{"formula": "Hf-Ru-Cu compound Hf4Ru3Cu", "sg": "Pmmm", "xc": "r2SCAN meta-GGA", "ΔE_hull [meV per atom]": 38, "cohesion energy [eV/atom]": 6.68, "density of states at the Fermi level [per eV per atom]": 0.46, "bare Sommerfeld coefficient [mJ/(mol K²)]": 8.64, "volumetric mass density [g/cm3]": 13.31, "formation energy with SOC [eV/atom]": -0.663}
{"formula": "LaZnGa", "sg": "P63mc", "xc": "r2SCAN meta-GGA", "ΔE_hull [meV per atom]": 0.0, "cohesion energy [eV/atom]": 3.37, "density of states at the Fermi level [per eV per atom]": 0.09, "bare Sommerfeld coefficient [mJ/(mol K²)]": 0.63, "volumetric mass density [g/cm3]": 6.55}
{"formula": "La-Ag-Al compound La3Ag2Al9", "sg": "Immm", "xc": "r2SCAN meta-GGA", "ΔE_hull [meV per atom]": 54, "cohesion energy [eV/atom]": 3.98, "density of states at the Fermi level [per eV per atom]": 0.41, "bare Sommerfeld coefficient [mJ/(mol K²)]": 13.4, "volumetric mass density [g/cm3]": 4.92}
{"formula": "Sc4PdPtCu2", "sg": "R-3m", "xc": "r2SCAN meta-GGA", "ΔE_hull [meV per atom]": 3, "cohesion energy [eV/atom]": 4.92, "density of states at the Fermi level [per eV per atom]": 0.67, "bare Sommerfeld coefficient [mJ/(mol K²)]": 12.64, "volumetric mass density [g/cm3]": 7.27, "formation energy with SOC [eV/atom]": -0.712}
{"formula": "tantalum disulphide (TaS2)", "sg": "R-3m", "expt.": "TaS2 (1T, P-3m1): Sommerfeld coefficient = 1.401 mJ/(mol K²) (powder, quenched; linear fit, large low-T deviation, may include impurity contribution, low-temperature heat capacity); TaS2 (P63/mmc): formation enthalpy = -354 kJ/mol (powder, Kubaschewski's thermochemical tables); TaS2 (phase not stated): cohesive energy = 5.87 eV per atom; TaS2 (trigonal): density = 7.16 g/cm³ (powder, x-ray diffraction)", "xc": "r2SCAN+rVV10", "ΔE_hull [meV per atom]": 26, "cohesion energy [eV/atom]": 6.01, "density of states at the Fermi level [per eV per atom]": 0.48, "bare Sommerfeld coefficient [mJ/(mol K²)]": 3.42, "volumetric mass density [g/cm3]": 6.88, "formation energy with SOC [eV/atom]": -1.177}
{"formula": "Ni-Pt-Al compound Ni3Pt3Al2", "sg": "Pmmm", "xc": "r2SCAN meta-GGA", "ΔE_hull [meV per atom]": 16, "cohesion energy [eV/atom]": 5.41, "density of states at the Fermi level [per eV per atom]": 0.44, "bare Sommerfeld coefficient [mJ/(mol K²)]": 8.24, "volumetric mass density [g/cm3]": 13.04, "formation energy with SOC [eV/atom]": -0.624}
{"formula": "barium nickel germanide BaNi2Ge2", "sg": "C2/m", "xc": "r2SCAN meta-GGA", "ΔE_hull [meV per atom]": 0.0, "cohesion energy [eV/atom]": 4.34, "density of states at the Fermi level [per eV per atom]": 0.37, "bare Sommerfeld coefficient [mJ/(mol K²)]": 4.35, "volumetric mass density [g/cm3]": 6.47}
{"formula": "HfMn12", "sg": "C2", "xc": "r2SCAN meta-GGA", "ΔE_hull [meV per atom]": 70, "cohesion energy [eV/atom]": 3.44, "density of states at the Fermi level [per eV per atom]": 0.53, "bare Sommerfeld coefficient [mJ/(mol K²)]": 16.2, "volumetric mass density [g/cm3]": 7.25, "formation energy with SOC [eV/atom]": 0.026}
{"formula": "Sr-Ga-Al compound Sr3Ga3Al2", "sg": "Cmcm", "xc": "r2SCAN meta-GGA", "ΔE_hull [meV per atom]": 16, "cohesion energy [eV/atom]": 3.10, "density of states at the Fermi level [per eV per atom]": 0.30, "bare Sommerfeld coefficient [mJ/(mol K²)]": 5.68, "volumetric mass density [g/cm3]": 4.25}
{"formula": "yttrium magnesium boride YMgB", "sg": "Cmcm", "xc": "r2SCAN meta-GGA", "ΔE_hull [meV per atom]": 34, "cohesion energy [eV/atom]": 4.34, "density of states at the Fermi level [per eV per atom]": 0.51, "bare Sommerfeld coefficient [mJ/(mol K²)]": 3.63, "volumetric mass density [g/cm3]": 3.55}
{"formula": "Mg-Ti-Zn-In compound MgTiZnIn", "sg": "Pmmm", "xc": "r2SCAN meta-GGA", "ΔE_hull [meV per atom]": 37, "cohesion energy [eV/atom]": 2.75, "density of states at the Fermi level [per eV per atom]": 0.31, "bare Sommerfeld coefficient [mJ/(mol K²)]": 2.96, "volumetric mass density [g/cm3]": 5.80}
{"formula": "V-Ni-Rh compound VNi14Rh", "sg": "Amm2", "xc": "r2SCAN meta-GGA", "ΔE_hull [meV per atom]": 55, "cohesion energy [eV/atom]": 4.72, "density of states at the Fermi level [per eV per atom]": 1.15, "bare Sommerfeld coefficient [mJ/(mol K²)]": 43.5, "volumetric mass density [g/cm3]": 9.27}
{"formula": "Y-Cu compound Y5Cu", "sg": "P4/mmm", "xc": "r2SCAN meta-GGA", "ΔE_hull [meV per atom]": 59, "cohesion energy [eV/atom]": 4.10, "density of states at the Fermi level [per eV per atom]": 1.09, "bare Sommerfeld coefficient [mJ/(mol K²)]": 15.36, "volumetric mass density [g/cm3]": 4.80}
{"formula": "Ta-Rh compound TaRh8", "sg": "I4/mmm", "xc": "r2SCAN meta-GGA", "ΔE_hull [meV per atom]": 22, "cohesion energy [eV/atom]": 5.99, "density of states at the Fermi level [per eV per atom]": 0.96, "bare Sommerfeld coefficient [mJ/(mol K²)]": 20.34, "volumetric mass density [g/cm3]": 13.14, "formation energy with SOC [eV/atom]": -0.268}
{"formula": "Mg-Ni-In compound Mg6NiIn2", "sg": "P-62m", "xc": "r2SCAN meta-GGA", "ΔE_hull [meV per atom]": 6, "cohesion energy [eV/atom]": 2.32, "density of states at the Fermi level [per eV per atom]": 0.38, "bare Sommerfeld coefficient [mJ/(mol K²)]": 8.01, "volumetric mass density [g/cm3]": 3.89}
{"formula": "Sc-W compound ScW2", "sg": "P6_3/mmc", "xc": "r2SCAN meta-GGA", "ΔE_hull [meV per atom]": 102, "cohesion energy [eV/atom]": 6.55, "density of states at the Fermi level [per eV per atom]": 1.12, "bare Sommerfeld coefficient [mJ/(mol K²)]": 7.92, "volumetric mass density [g/cm3]": 12.41, "formation energy with SOC [eV/atom]": 0.115}
{"formula": "Mn5Si3-type Y5Si3", "expt.": "Sommerfeld coefficient = 22.16 mJ/(mol K²) (low-temperature specific heat), density = 4.56 g/cm³ (X-ray)", "xc": "r2SCAN meta-GGA", "ΔE_hull [meV per atom]": 0.0, "cohesion energy [eV/atom]": 5.11, "density of states at the Fermi level [per eV per atom]": 0.51, "bare Sommerfeld coefficient [mJ/(mol K²)]": 9.60, "volumetric mass density [g/cm3]": 4.43}
{"formula": "CrMo2Te4Se2", "sg": "R3m", "xc": "r2SCAN+rVV10", "ΔE_hull [meV per atom]": 109, "cohesion energy [eV/atom]": 3.84, "density of states at the Fermi level [per eV per atom]": 0.25, "bare Sommerfeld coefficient [mJ/(mol K²)]": 5.22, "volumetric mass density [g/cm3]": 7.12, "formation energy with SOC [eV/atom]": -0.366}
{"formula": "Cu3Se2", "sg": "R3m", "expt.": "Cu3Se2 (umangite, P-421m): density = 6.604 g/cm³ (X-ray density)", "xc": "r2SCAN meta-GGA", "ΔE_hull [meV per atom]": 50, "cohesion energy [eV/atom]": 3.49, "density of states at the Fermi level [per eV per atom]": 0.55, "bare Sommerfeld coefficient [mJ/(mol K²)]": 6.50, "volumetric mass density [g/cm3]": 6.47}
{"formula": "Ca-Pt-Au compound Ca6Pt5Au", "sg": "Immm", "xc": "r2SCAN meta-GGA", "ΔE_hull [meV per atom]": 31, "cohesion energy [eV/atom]": 4.62, "density of states at the Fermi level [per eV per atom]": 0.15, "bare Sommerfeld coefficient [mJ/(mol K²)]": 4.3, "volumetric mass density [g/cm3]": 9.20, "formation energy with SOC [eV/atom]": -0.867}
{"formula": "SrTiNiAs2", "sg": "I-4m2", "xc": "r2SCAN meta-GGA", "ΔE_hull [meV per atom]": 21, "cohesion energy [eV/atom]": 4.38, "density of states at the Fermi level [per eV per atom]": 0.09, "bare Sommerfeld coefficient [mJ/(mol K²)]": 1.05, "volumetric mass density [g/cm3]": 5.62}
{"formula": "thorium iron boride Th2FeB10", "sg": "Pbam", "xc": "r2SCAN meta-GGA", "ΔE_hull [meV per atom]": 0.0, "cohesion energy [eV/atom]": 6.65, "density of states at the Fermi level [per eV per atom]": 0.22, "bare Sommerfeld coefficient [mJ/(mol K²)]": 6.9, "volumetric mass density [g/cm3]": 7.90, "formation energy with SOC [eV/atom]": -0.611}
{"formula": "tantalum niobium selenide Ta2NbSe4", "sg": "C2/m", "xc": "r2SCAN meta-GGA", "ΔE_hull [meV per atom]": 44, "cohesion energy [eV/atom]": 5.49, "density of states at the Fermi level [per eV per atom]": 0.38, "bare Sommerfeld coefficient [mJ/(mol K²)]": 6.30, "volumetric mass density [g/cm3]": 9.03, "formation energy with SOC [eV/atom]": -0.855}
{"formula": "copper sesquioxide (Cu2O3)", "sg": "Cmmm", "xc": "r2SCAN meta-GGA", "ΔE_hull [meV per atom]": 79, "cohesion energy [eV/atom]": 3.81, "density of states at the Fermi level [per eV per atom]": 0.22, "bare Sommerfeld coefficient [mJ/(mol K²)]": 2.55, "volumetric mass density [g/cm3]": 5.89}